Formula; Symmetry; Functional; Remark; Formation energy per atom [eV per atom]; experiment
barium calcium zirconium oxide (Ba4CaZr5O15); P4/mmm; r2SCAN; -; -3.56; -
Ru2SrGeP; I4mm; r2SCAN; -; -0.81; -
ruthenium silver phosphide (Ru2AgP3); Pnma; r2SCAN+rVV10; -; -0.31; -
scandium tantalum niobium selenide (Sc2TaNbSe8); C2; PET-OMAD-S (machine-learned potential); -; -0.99; -
Nb3WMn8 intermetallic; P3m1; r2SCAN; -; -0.01; -
scandium nickel silicide (Sc3Ni2Si4); C2/m; r2SCAN; -; -0.84; -
ZrLiNO; P-6m2; LDA; -; -2.35; -
Sr4ZnFe3O12; Im-3m; r2SCAN+U; -; -2.15; -
La3FeSi3; C2/m; r2SCAN; -; -0.64; -
ruthenium germanide (Ru3Ge4); C2/m; PBEsol; -; -0.11; -
Ti3Fe8Al; P3m1; MACE-MPA-0 (machine-learned potential); -; -0.28; -
CdCu2SnTe3Se; Cm; vdW-DF3-opt1; -; -0.18; -
titanite-type AlCaSiO4F; -; r2SCAN; -; -3.44; formation enthalpy -2728 kJ/mol (298.15 K, thermodynamic retrieval using the calorimetric entropy)
thallium copper cobalt fluoride (Tl2CuCo3F12); P1; r2SCAN+U; -; -2.12; -
AgNO2; C2; r2SCAN+rVV10; -; -0.19; AgNO2 (Imm2): formation enthalpy -44.4 kJ/mol (298.15 K)
TaMnPd6; P4/mmm; PET-OMat-S (machine-learned potential); -; -0.42; -
PtY8Se3S4; R-3m; r2SCAN; -; -2.06; -
C14H11CsO4; C2/c; r2SCAN+rVV10; -; -0.39; -
ordered ZnS0.6Te0.4; Imm2; PBEsol; -; -0.61; -
tantalum vanadium sulfide (Ta3VS10); Pm; r2SCAN+D3(BJ)+SOC; -; -0.84; -
neodymium bismuth oxide (Nd2BiO2); I4/mmm; r2SCAN; -; -2.82; -
InB3N4; P3m1; mBEEF; doubtful: it includes the strain energy of another functional's geometry; -0.31; -
cobalt copper germanide (Co2CuGe3); P2_1/c; r2SCAN; -; -0.03; -
strontium hafnium chloride (Sr2HfCl8); C2/m; r2SCAN+rVV10; -; -2.54; -
YPtCu intermetallic; P-6m2; r2SCAN; -; -0.80; -
BaMn3B4O12; R32; r2SCAN+U; -; -2.43; -
protactinium telluride (Pa7Te); Fm-3m; r2SCAN; -; -0.24; -
defect chalcopyrite In2ZnTe4; -; LDA; -; -0.32; -
Pb4MgS2Se3; R3m; r2SCAN+rVV10; -; -0.84; -
lead cadmium tin sulfide (Pb2Cd3SnS6); P3m1; MS-PBEl; -; -0.41; -
Zr4Pd5Sb5; I-4; r2SCAN; -; -0.82; -
cesium selenide (Cs2Se3); Cmc2_1; r2SCAN+rVV10; -; -1.01; -